compound, symmetry, case, measured, theory, result
Al5Ga3N7Sb, P3m1, -, -, PET-MAD-S 1.6 (machine-learned potential), Voigt–Reuss–Hill shear modulus 39.70 GPa; E_Hill 107.7 GPa; c11 290.9 GPa; c12 100.4 GPa; c13 38.20 GPa; c33 217.1 GPa
LiBaSeF, P4/nmm, -, -, PET-MAD-S 1.6 (machine-learned potential), Voigt–Reuss–Hill shear modulus 25.80 GPa; E_Hill 64.27 GPa; c11 88.48 GPa; c12 12.28 GPa; c13 31.40 GPa; c33 54.58 GPa
Rb2Cd2SbBi, P4mm, -, -, r2SCAN, Voigt–Reuss–Hill shear modulus 11.09 GPa; E_Hill 28.32 GPa; c11 44.55 GPa; c12 11.41 GPa; c13 12.88 GPa; c33 29.94 GPa
Ni3PtS6, R32, -, -, PET-OMat-S (machine-learned potential), "Voigt–Reuss–Hill shear modulus 42.77 GPa; E_Hill 114.5 GPa; highest phonon frequency at q = 0 for the cell used in the calculation 369.5 cm⁻¹; energy difference ΔE with respect to the R3 ordered configuration 2.985 meV per atom; Voigt-Reuss-Hill Poisson ratio ν_VRH 0.339; speed of sound (longitudinal, polycrystalline) 5.422 km/s"
cubic calcium metagermanate perovskite, -, -, CaGeO3 (Pnma): shear modulus = 109.5 GPa (ultrasonic interferometry with synchrotron X-rays), rigid-ion Morse (force field), Voigt–Reuss–Hill shear modulus 124.6 GPa; E_Hill 313.3 GPa; c11 334.4 GPa; c12 155.6 GPa; c44 155.6 GPa; Voigt-Reuss-Hill Poisson ratio ν_VRH 0.257
Zn2Mg2HgSTe4, P1, -, -, SevenNet-0 (machine-learned potential), "Voigt–Reuss–Hill shear modulus 12.77 GPa; E_Hill 34.60 GPa; Voigt-Reuss-Hill Poisson ratio ν_VRH 0.355; speed of sound (longitudinal, polycrystalline) 3.359 km/s; S-wave velocity of the polycrystalline material 1.593 km/s; elastic Debye temperature θD 170.9 K"
Pd3Pt3Fe, Cm, -, -, EAM (force field), "Voigt–Reuss–Hill shear modulus 65.52 GPa; E_Hill 180.8 GPa; Voigt-Reuss-Hill Poisson ratio ν_VRH 0.379; speed of sound (longitudinal, polycrystalline) 4.587 km/s; S-wave velocity of the polycrystalline material 2.022 km/s; elastic Debye temperature θD 280.5 K"
Ti4CN2, I-4m2, -, -, PET-MAD-S 1.6 (machine-learned potential), Voigt–Reuss–Hill shear modulus 142.5 GPa; E_Hill 346.8 GPa; c11 418.3 GPa; c12 91.68 GPa; c13 99.74 GPa; c33 418.9 GPa
Cu2Ir4TiZr, P4/mmm, 1:1 superlattice, -, PET-OMat-S (machine-learned potential), Voigt–Reuss–Hill shear modulus 97.24 GPa; E_Hill 254.1 GPa; c11 314.8 GPa; c12 151.8 GPa; c13 185.3 GPa; c33 295.5 GPa
YCsS2, P6_3/mmc, -, -, PBEsol, Voigt–Reuss–Hill shear modulus 26.92 GPa; E_Hill 67.46 GPa; c11 80.35 GPa; c12 27.48 GPa; c13 25.98 GPa
HfZrAg, I4mm, -, -, MACE-MPA-0 (machine-learned potential), Voigt–Reuss–Hill shear modulus 40.68 GPa; E_Hill 108.2 GPa; c11 174.6 GPa; c12 55.54 GPa; c13 95.02 GPa; c33 115.6 GPa
Ag2BrI, P4/mmm, constrained to the Na2BrI lattice, -, PBEsol+D3, Voigt–Reuss–Hill shear modulus 6.93 GPa; E_Hill 18.77 GPa; c11 33.28 GPa; c12 15.69 GPa; c13 16.74 GPa